{"compound": "Na₂Mg(SeO₄)₂·2H₂O", "space_group": "P1̄, No. 2", "method": "r2SCAN", "mean atomic volume [Å^3/atom]": 10.8}
{"compound": "calcium molybdenum fluoride (CaMoF₆)", "space_group": "R3̄m, No. 166", "method": "SevenNet-0 (machine-learned potential)", "mean atomic volume [Å^3/atom]": 13.5}
{"compound": "zircon (ZrSiO₄)", "method": "PBE", "mean atomic volume [Å^3/atom]": 11.2, "observed": "volume 10.93 Å³/atom (diffraction)"}
{"compound": "calcium lanthanum germanide (Ca₃LaGe₄)", "space_group": "Pmm2, No. 25", "method": "r2SCAN", "mean atomic volume [Å^3/atom]": 25.2}
{"compound": "LuLaO2", "space_group": "R-3m", "method": "PBEsol", "mean atomic volume [Å^3/atom]": 14.5}
{"compound": "CoAuCuIn3", "space_group": "P-3m1", "method": "PBEsol", "mean atomic volume [Å^3/atom]": 19.0}
{"compound": "TiCuPS₅", "space_group": "P1̄, No. 2", "method": "r2SCAN+rVV10", "mean atomic volume [Å^3/atom]": 20.8}
{"compound": "zinc-blende GaSb", "system": "P = 2 GPa", "method": "r2SCAN+D4", "mean atomic volume [Å^3/atom]": 27.6}
{"compound": "BaPb₂ intermetallic", "space_group": "P3̄m1, No. 164", "method": "PET-OMAD-S (machine-learned potential)", "mean atomic volume [Å^3/atom]": 36.5}
{"compound": "Sr3ZnN2O", "space_group": "P4/mmm", "method": "MACE-MPA-0+D3(BJ) (machine-learned potential)", "mean atomic volume [Å^3/atom]": 18.0}
{"compound": "cassiterite (SnO₂)", "method": "PBEsol", "mean atomic volume [Å^3/atom]": 12.2, "observed": "volume 11.92 Å³/atom (diffraction)"}
{"compound": "scandium titanium nickel silicide (Sc₂TiNi₄Si₄)", "space_group": "Immm, No. 71", "method": "r2SCAN", "mean atomic volume [Å^3/atom]": 13.7}